cuprite cuprous oxide, under biaxial strain of +1% in the (001) plane
functional: PBEsol
hole mass (harmonic mean over directions): 0.379 m_e
energy relative to the unstrained cell: 0.312 meV/atom
mean in-plane stress, positive in tension: 0.424 GPa
observed: unstrained Cu2O (cuprite, Pn-3m): hole mass 0.58 m_e

tetragonal PbTiO3 in P4mm, +1% biaxial strain in the (001) plane
functional: vdW-DF2
hole mass (harmonic mean over directions): 0.511 m_e

zinc germanium nitride (ZnGeN2) in R-3m, rhombohedral, under biaxial strain of -2.4% in the (0001) plane
functional: RPBE
remark: doubtful
hole mass (harmonic mean over directions): 0.629 m_e

wulfenite (lead molybdate) in I41/a, tetragonal
functional: PBEsol
hole mass (harmonic mean over directions): 1.313 m_e
shear modulus (Hill average): 26.63 GPa
Young's modulus (Hill average): 71.42 GPa
elastic constant C11: 114.0 GPa
elastic constant C12: 70.09 GPa
elastic constant C13: 54.05 GPa
observed: shear modulus 25 GPa (wulfenite, single crystal, 298 K, isotropic average), Young's modulus 66 GPa, C11 109 GPa (ultrasound velocities), C12 68 GPa (wulfenite, 298 K), C13 51 GPa (wulfenite, single crystal, 298 K)

zinc blende hafnium carbide
functional: LDA
remark: doubtful: the gap is so narrow that the bands may be inverted
hole mass (harmonic mean over directions): 1.072 m_e

CaSnN2 in R-3m
functional: AM05
remark: doubtful: the gap is so narrow that the bands may be inverted
hole mass (harmonic mean over directions): 0.790 m_e

HfSi5N8 in I-4, tetragonal
functional: LAK
remark: doubtful
hole mass (harmonic mean over directions): 1.997 m_e

cassiterite (tin dioxide), under biaxial strain of -0.8% in the (001) plane
functional: PBE+rVV10L
hole mass (harmonic mean over directions): 1.393 m_e

ordered Sn0.5Si0.5O2 in I41md, tetragonal
functional: LDA
hole mass (harmonic mean over directions): 1.349 m_e

NaLi2Bi in Fm-3m, cubic, keeping the NaLi2Sb lattice
functional: LDA
hole mass (harmonic mean over directions): 0.154 m_e

ordered W0.25Mo0.75SSe in P3m1, trigonal, +1.8% [11-20]/[1-100] shear strain
functional: rev-vdW-DF2
remark: doubtful: the gap is so narrow that the bands may be inverted
hole mass (harmonic mean over directions): 1.138 m_e

Ge2SiN4 in Cc, monoclinic, P = 16 GPa
functional: PBE+D3(BJ)
remark: doubtful
hole mass (harmonic mean over directions): 1.287 m_e